Simulation summary

[LAK] MgHg2Te3 (P-3m1) (remark: doubtful: it includes the strain energy of another functional's geometry): formation enthalpy = -0.06 eV atom⁻¹
[r2SCAN] monoclinic BiCeO2Te (P21/m) (remark: doubtful: it includes the strain energy of another functional's geometry): formation enthalpy = -1.97 eV atom⁻¹
[HSE06] trigonal TiTa2Si3C6 (P3m1) (remark: doubtful: it includes the strain energy of another functional's geometry): formation enthalpy = -0.06 eV atom⁻¹
[r2SCAN+U] Cr4V2O9 (P-3c1): formation enthalpy = -2.41 eV atom⁻¹
[r2SCAN] CuZrF6 (P21/c) (remark: doubtful: it includes the strain energy of another functional's geometry): formation enthalpy = -3.03 eV atom⁻¹
[PBEsol] rhombohedral RuTi4 (R-3m): formation enthalpy = -0.33 eV atom⁻¹
[r2SCAN] tetragonal Co2Ti2Y (I4/mmm): formation enthalpy = -0.18 eV atom⁻¹
[PET-OMAD-S (machine-learned potential)] Ta2GaC (R3m): formation enthalpy = -0.57 eV atom⁻¹
[r2SCAN+D3] C15 Rh2La: formation enthalpy = -0.74 eV atom⁻¹
[r2SCAN] triclinic Ag13Pt2 (P-1): formation enthalpy = -0.02 eV atom⁻¹
[vdW-DF-cx] tetragonal CuAg7 (P4/mmm) (remark: doubtful: it includes the strain energy of another functional's geometry): formation enthalpy = 0.03 eV atom⁻¹
[r2SCAN] Zr4IrSi (P4/mcc): formation enthalpy = -0.72 eV atom⁻¹
[revPBE+D3] B2 TiNi (Pm-3m): formation enthalpy = -0.37 eV atom⁻¹; vs lab value: formation enthalpy = -15.9 kcal/mol (CsCl type, 298 K)
[rVV10] trigonal TiHf2S4Se2 (P3m1): formation enthalpy = -1.47 eV atom⁻¹
[optB88-vdW] CsCl-type RuTi: formation enthalpy = -0.78 eV atom⁻¹; vs lab value: formation enthalpy = -154 kJ/mol (by calorimetry)
[HSE06] orthorhombic Al3TaTi2 (Pmmm): formation enthalpy = -0.41 eV atom⁻¹